Ti₂CrIr₅ [Pbam, #55] by DFT (r2SCAN) -> volume per atom 14.3 Å^3/atom
Ti₄VN₄ [I4/m, #87], non-spin-polarized by DFT (r2SCAN) -> volume per atom 10.2 Å^3/atom
TaHSeS [R3m, #160] by r²SCAN+rVV10 -> volume per atom 16.1 Å^3/atom
beryllium diphosphide (BeP₂) [C2/c, #15] by DFT (r2SCAN) -> volume per atom 15.8 Å^3/atom
MgSnCl₆ [R3̄, #148] by DFT (r2SCAN) -> volume per atom 23.7 Å^3/atom
KMnBiCl₆ [P312, #149], non-spin-polarized by DFT-PBEsol -> volume per atom 28.0 Å^3/atom
K₃Al₂Sb₃ [Cmcm, #63] by r²SCAN+rVV10 -> volume per atom 33.9 Å^3/atom
Mg3Ag5 [Cmmm] by DFT (r2SCAN) -> volume per atom 17.8 Å^3/atom
HfPt₂Ni [P4/mmm, #123] by MACE-MPA-0 (machine-learned potential) -> volume per atom 15.3 Å^3/atom
NaAlSeS [C2, #5] by DFT (r2SCAN) -> volume per atom 23.7 Å^3/atom
SiSF₈ [P2₁/m, #11] by r²SCAN+rVV10 -> volume per atom 13.2 Å^3/atom
Mg4Sc4ZnNi [Cmmm] by DFT (LDA) -> volume per atom 19.3 Å^3/atom
ordered Ba₁.₅Ca₀.₅SnO₃ [P3̄m1, #164] by DFT (r2SCAN) -> volume per atom 19.1 Å^3/atom
CaGeTe2 [R-3m] by r²SCAN+rVV10 -> volume per atom 29.4 Å^3/atom
Hf₃O₅ [P2₁, #4] by DFT (r2SCAN) -> volume per atom 12.1 Å^3/atom
FePd₂Au [R3m, #160] by DFT (r2SCAN) -> volume per atom 15.1 Å^3/atom
LuCo₄In [F4̄3m, #216] by DFT (r2SCAN) -> volume per atom 14.4 Å^3/atom
Cu2CoSiSe4 [I-42m] by SevenNet-l3i5 (machine-learned potential) -> volume per atom 21.2 Å^3/atom
B₃N₂As [P3m1, #156], P = 4 GPa by PET-OMAD-S (machine-learned potential) -> volume per atom 8.1 Å^3/atom
C12H11CdCl2N5O3 [P-1] by r²SCAN+rVV10 -> volume per atom 10.8 Å^3/atom
BiO(AsO₄) [C2/c, #15] by r²SCAN+rVV10 -> volume per atom 14.6 Å^3/atom
Ca5Ag2Ge [I4/mcm] by DFT (r2SCAN) -> volume per atom 28.6 Å^3/atom
vlasovite (Na₂ZrSi₄O₁₁) [C2/c, #15] by DFT (r2SCAN) -> volume per atom 13.1 Å^3/atom; vs experiment: volume 12.78 Å³/atom (diffraction)
ordered Cs₂Sn₀.₅Ge₀.₅S₃ [Cm, #8] by r²SCAN+rVV10 -> volume per atom 34.5 Å^3/atom
GaBiS₄ [Cmmm, #65] by DFT (r2SCAN) -> volume per atom 23.1 Å^3/atom
Hf₁₅PtC₈N₈ [P1, #1] by DFT (r2SCAN) -> volume per atom 12.2 Å^3/atom
HfTaSi [Ima2] by BEEF-vdW -> volume per atom 17.3 Å^3/atom
CrPuO3 [Pnma] by r²SCAN+U -> volume per atom 11.5 Å^3/atom
La₄NiO₈ [Cmmm, #65] by DFT-PBEsol -> volume per atom 13.4 Å^3/atom
TlScGa₂Br₆ [R3, #146] by r²SCAN+rVV10 -> volume per atom 33.1 Å^3/atom
Ca₃CuAl₃Si₂ [P6̄2m, #189] by DFT (r2SCAN) -> volume per atom 19.9 Å^3/atom
SrRhIrGe₂ [I4̄m2, #119], +1% (110) biaxial strain by LAK -> volume per atom 20.1 Å^3/atom